TiV4B4P3 in P-6m2 by phonons alone in r2SCAN, at 300 K => mean free path of electrons at 300 K in r2SCAN 10.4 nm
cubic ScAgRb$_2$Cl$_6$ in Fm$\bar{3}$m by r2SCAN+rVV10 => density 3.28 g/cm³, energy above competing phases 1 meV/atom, cohesive energy 3.81 eV/atom
PtCu2Al in P-3m1 by r2SCAN => density of states within about 0.2 eV of the Fermi level 0.396 states/eV per atom, mean Fermi velocity 6.379 10⁵ m/s, shear modulus (Hill average) 68.26 GPa, Young's modulus (Hill average) 180.6 GPa, elastic constant C11 265.8 GPa, elastic constant C12 131.1 GPa
RbKO in Pnma by r2SCAN => energy of formation -1.11 eV/atom
Rb2AuIn in Cmcm by r2SCAN => energy of formation -0.21 eV/atom
hexagonal Nb$_3$HfN$_4$ in P$\bar{6}$m2 by r2SCAN => lowest optical phonon at the zone centre (negative if imaginary) 94.10 cm⁻¹
cubic Ti$_2$AcNaO$_6$ in Fm$\bar{3}$m by r2SCAN => energy of formation -3.31 eV/atom
tetragonal CuHoPH in P4/nmm by scattering in proportion to the density of states in r2SCAN with spin-orbit coupling => Seebeck coefficient without doping at 300 K, with scattering in proportion to the density of states -79 μV/K, Seebeck coefficient with 10²⁰ electrons per cm³ at 300 K, with scattering in proportion to the density of states -77 μV/K, Seebeck coefficient with 10²⁰ holes per cm³ at 300 K, with scattering in proportion to the density of states 11 μV/K
monoclinic EuPO$_3$ in P2$_1$/c by r2SCAN => density 5.07 g/cm³, cohesive energy 5.61 eV/atom
orthorhombic LiP$_5$ in Cmc2$_1$ by r2SCAN => energy of formation -0.21 eV/atom
monoclinic (C$_2$H$_6$O)$_2$(Br$_2$) in C2 by r2SCAN+D4 => density 1.80 g/cm³
orthorhombic GeSi$_5$ in Pmma, at 4.5 GPa by HSEsol => calculated smallest direct gap 1.190 eV
trigonal PtLi$_2$Cl$_6$ in P$\bar{3}$1m by vdW-DF-cx => density 3.53 g/cm³, energy above competing phases -60 meV/atom
rhombohedral ZnBe$_2$Ti in R$\bar{3}$m by PBEsol => calculated band gap 0.00 eV
K2MgPd2 in P-1 by r2SCAN => net moment 0.00 μB/atom
monoclinic MoTeS in P2$_1$/m by r2SCAN+D4 => exfoliation energy 18.2 meV/Å²
orthorhombic VYB$_4$ in Cmmm by r2SCAN => density 5.07 g/cm³, energy above competing phases -15 meV/atom, cohesive energy 6.36 eV/atom, states at Fermi level 0.18 per eV per atom
brannerite-type manganese metavanadate by r2SCAN+rVV10 => largest atomic moment 3.91 μB, magnetisation 0.00 T, lead of parallel spins over the best other order -1 meV per magnetic atom
α-Fe2O3 in R-3c by r2SCAN+U => bulk modulus 215 GPa, shear modulus 93 GPa, Young's modulus 243 GPa; vs observed: bulk modulus 228 GPa (hematite, diamond-anvil XRD), shear modulus 91 GPa (hematite, 298 K), Young's modulus 228 GPa (298 K)
cubic SnPdScLi in F$\bar{4}$3m by PBE => net moment 0.00 μB/atom
cubic Ni$_3$MgH$_4$ in Pm$\bar{3}$m by r2SCAN => density 6.19 g/cm³, energy above competing phases 129 meV/atom, cohesive energy 3.15 eV/atom, states at Fermi level 0.37 per eV per atom
Fe2P-type Pd$_2$Ge, (10$\bar{1}$0) face, 17.4 Å film by r2SCAN => density of states within about 0.2 eV of the Fermi level 0.252 states/eV per atom
cubic lithium iodide (LiI) in Im$\bar{3}$ by HSE06 => calculated band gap 5.49 eV; vs observed: LiI (Fm-3m): band gap 5.9 eV
monoclinic AlNi$_2$Na$_3$O$_6$ in C2 by PBEsol+DMFT at 600 K => magnetic ions' share of the states at the poorer edge of that gap 1 %